DFT results

Within HSE06, gallium replacing zinc (Ga_Zn) in BeTe2Zn [P3m1] (1 in 9) is found to have a calculated widest band gap in the vicinity of the Fermi level of 1.626 eV and a calculated ε(lowest unoccupied) − ε(highest occupied) of 0.000 eV.

A vacancy on the scandium sublattice (V_Sc) in GaMgO4Sc [Imma] was studied in r2SCAN with HSE06 band edges, where its E(2−/3−) - E_VBM equals 2.88 eV and its E_CBM - E(2−/3−) equals 1.90 eV.

Ag2F4Ni [Pbam] was studied in r2SCAN+U, where its C11 equals 175 GPa, its C12 equals 73.5 GPa, its C13 equals 73.6 GPa, its C22 equals 75.1 GPa, its C23 equals 45.3 GPa and its C33 equals 111 GPa.

a film of BaSrTi2O6(100) [perovskite (110)] on BiFeO3(11-20) was studied in r2SCAN+rVV10, where its interface separation energy equals 2.63 J/m², its shortest nearest-neighbour distance across the interface equals 1.91 Å and its interface dipole equals -0.50 eV.

Within r2SCAN+rVV10, Pu2Se6Tl3Y [C2/m] is found to have a Tl 6s orbital occupancy per atom of 1.9, a mean energy of the filled thallium 6s states measured from the valence band edge of -4.68 eV, a Tl 6p orbital occupancy per atom of 0.9, an Y 4d orbital occupancy per atom of 1.7, a Pu 6d orbital occupancy per atom of 2.0 and a Pu 5f orbital occupancy per atom of 5.3.

Within r2SCAN+rVV10, C14H22N2Sn [Cmcm] is found to have an EFG tensor eigenvalue Vzz for N of 5.92 ×10²¹ V/m², a quadrupole asymmetry parameter for nitrogen of 0.84, an absolute value of the nuclear quadrupole coupling constant of nitrogen of 2.92 MHz, a maximum nitrogen nuclear quadrupole resonance (NQR) frequency of 2.81 MHz, an EFG tensor eigenvalue Vzz for Sn of -38.0 ×10²¹ V/m² and a quadrupole asymmetry parameter for tin of 0.48.

BTi [Cmcm] was studied in HSE06, where its cell volume per atom equals 10 Å^3/atom. As measured, BTi (Pnma) has a volume of 10.67 Å³/atom (diffraction).

Within LDA, CsRbTe [F-43m] is found to have a hole effective mass mh* harmonically averaged over directions of 1.989 m₀.

The (001) face of PtV11 [Immm] (6.2 Å film) was studied in HSE06, where its density of states N(E) averaged over approximately EF ± 0.2 eV equals 0.962 states/eV per atom.

Within DD-RSH-CAM, Ge substituting for Al in Ca3Al3Si2NbO14 [P321] (1 in 6) is found to have a calculated widest band gap in the vicinity of the Fermi level of 5.082 eV, a calculated ε(lowest unoccupied) − ε(highest occupied) of 0.350 eV, a total spin moment ms of the cell of 1 μB and a largest on-site spin moment of 0.262 μB.

CsInO4Si [Imm2] was studied in r2SCAN, where its Cs 5p orbital occupancy per atom equals 5.9, its mean energy of the filled cesium 5p states measured from the valence band edge equals -6.40 eV, its In 5s orbital occupancy per atom equals 0.5, its mean energy of the filled indium 5s states measured from the valence band edge equals -4.75 eV, its In 5p orbital occupancy per atom equals 0.8 and its mean energy of the filled indium 5p states measured from the valence band edge equals -3.01 eV.

Within r2SCAN, OSrZn [Cmcm] is found to have a mass per unit volume of 5.41 g cm⁻³, an energy above the convex hull of competing phases of 341 meV atom⁻¹, a cohesive energy per atom of 3.69 eV/atom and a N(EF) of 0.04 per eV per atom.

C10H13NO5 [P-1] was studied in r2SCAN+rVV10, where its average electron effective mass equals 6.40 m₀.

The (11-20) face of Mg5SeTe4 [P3m1] (outermost layer Mg5SeTe4, subsurface Mg5SeTe4) was studied in r2SCAN+rVV10, where its γ_surf equals 0.4 J/m².

GaGe2SbTe6 [P1] was studied in strained cells' levels (r2SCAN, without spin-orbit coupling), where its deformation potential constant for holes equals 2.3 eV.

Na5O6Re [C2/m] was studied in r2SCAN shifted to the HSE06 gap, where its absorption threshold for vertical transitions at α = 1 μm⁻¹ equals 3.90 eV, its calculated absorption onset energy minus bandgap equals 0.17 eV, its absorption threshold for vertical transitions at α = 10 μm⁻¹ equals 4.22 eV, its coefficient of direct absorption for 589 nm light equals 0.00 per μm and its η_max of an ideal 0.5 μm thick solar cell (direct transitions only) equals 0.1 %.

Within r2SCAN, the (131) face of Cd5O6Zn [C2/m] (outermost layer Cd5O6Zn, subsurface Cd5O6Zn, from the bulk band edges) is found to have a surface EA of 4.7 eV.

Sn-119 Mossbauer data on Hf4Sn3V [I4/mcm] was studied in r2SCAN, where its average isomer shift relative to CaSnO3 or SnO2 equals 1.56 mm/s.

Within r2SCAN, NbZnAl2 [P4/mmm] is found to have a C11 of 227 GPa, a C12 of 104 GPa, a C13 of 77.4 GPa, a C33 of 248 GPa, a C44 of 91.4 GPa and a C66 of 118 GPa.

Within HSE06, silver replacing hafnium (Ag_Hf) in amorphous O0.6667Hf0.3333 (remark: this method failed its lab check; a learned potential made the glass) is found to have a SD of the (0/-1) level above EV over sites of 0.17 eV, a SD of the (-1/-2) level above EV over sites of 0.31 eV and a SD of the (-2/-3) level above EV over sites of 0.34 eV.

In2Rh3Sc [Cmmm] was studied in r2SCAN, where its density of states at the Fermi energy equals 0.29 per eV per atom.

Within r2SCAN+DMFT at 600 K, pseudobrookite-type CoO5Ti2 is found to have a spectral weight on magnetic ions normalised to the total at the poorer edge of the DMFT energy gap, assigned 0 if there is no gap or a broad band sets it of 0.00 %.

Sc3Se2Si [Immm] was studied in r2SCAN, where its density of states N(E) averaged over approximately EF ± 0.2 eV equals 0.322 states/eV per atom.

CoCu4Nb [F-43m] (+1.5% biaxial strain in the (001) plane) was studied in r2SCAN, where its cell volume per atom equals 12 Å^3/atom.